Simulation summary

Calculations on PbBiO(AsO4) (C2/m) with r²SCAN (remark: has imaginary modes; without LO-TO splitting) yield an ω_max(Γ) of 832 cm-1.
Calculations on gadolinium orthovanadate (GdVO4) (I41/a) with HSEsol (remark: without LO-TO splitting) yield an ω_max(Γ) of 889 cm-1. In the lab, it shows a highest zone-centre phonon of 830 cm⁻¹ (Raman).
Calculations on Co1 Pb1 Ti2 (F-43m) (cell parameters taken from Ti2CoAl) with GGA-PBEsol (remark: without LO-TO splitting) yield an ω_max(Γ) of 307 cm-1.
With HSE12s, we obtain for Na2 P1 Se4 Tl1 (I-42m) (under 6 GPa pressure) (remark: without LO-TO splitting) an ω_max(Γ) of 463 cm-1.
Calculations on Cr5 Mg1 S8 (I-4m2) with r²SCAN (remark: without LO-TO splitting) yield an ω_max(Γ) of 396 cm-1.
Calculations on Ca2V2O7 (P-1) (-1.5% uniaxial strain along [010]) with r²SCAN (remark: without LO-TO splitting) yield an ω_max(Γ) of 954 cm-1.
With PET-OMat-S (machine-learned potential), we obtain for Hg5 Pb3 S6 Se2 (P3m1) (cell parameters taken from Cd3Hg5S6Se2) (remark: without LO-TO splitting) an ω_max(Γ) of 286 cm-1.
With r²SCAN, we obtain for ordered PbZr0.25Ti0.75O3 (I4mm) (remark: without LO-TO splitting) an ω_max(Γ) of 830 cm-1.
With MACE-MPA-0 (machine-learned potential), we obtain for La1 O4 W1 (Cmmm) (cell parameters taken from ScWO4) (remark: doubtful: it relaxed to a cell whose proportions differ from the given one's by over 8%; without LO-TO splitting) an ω_max(Γ) of 969 cm-1.
Calculations on Ga1 Pt1 Zr1 (P63/mmc) with HSE (remark: without LO-TO splitting) yield an ω_max(Γ) of 260 cm-1.
Calculations on Fe1 Mo1 O7 V1 (P-1) with r2SCAN+U+rVV10 (remark: without LO-TO splitting) yield an ω_max(Γ) of 998 cm-1. Experiment gives it a highest zone-centre phonon of 979 cm⁻¹ (powder, FT-Raman spectroscopy).
With r²SCAN, we obtain for Li1 O6 Os1 Sr3 (R-3c) (remark: without LO-TO splitting) an ω_max(Γ) of 706 cm-1.
Calculations on K2 Na2 Te4 Ti1 (C222) (under biaxial strain of +2% in the (100) plane) with MACE-MPA-0+D3(BJ) (machine-learned potential) (remark: without LO-TO splitting) yield an ω_max(Γ) of 288 cm-1.
With MACE-MPA-0 (machine-learned potential), we obtain for YGaSi2 (P4/mmm) (remark: without LO-TO splitting) an ω_max(Γ) of 243 cm-1.
Calculations on Al3 Co4 Ge1 (Pmmm) with PET-OMat-S (machine-learned potential) (remark: without LO-TO splitting) yield an ω_max(Γ) of 369 cm-1.
With PET-OMat-S (machine-learned potential), we obtain for Cs2 Mg1 P2 Pb1 (P-4m2) (remark: without LO-TO splitting) an ω_max(Γ) of 235 cm-1.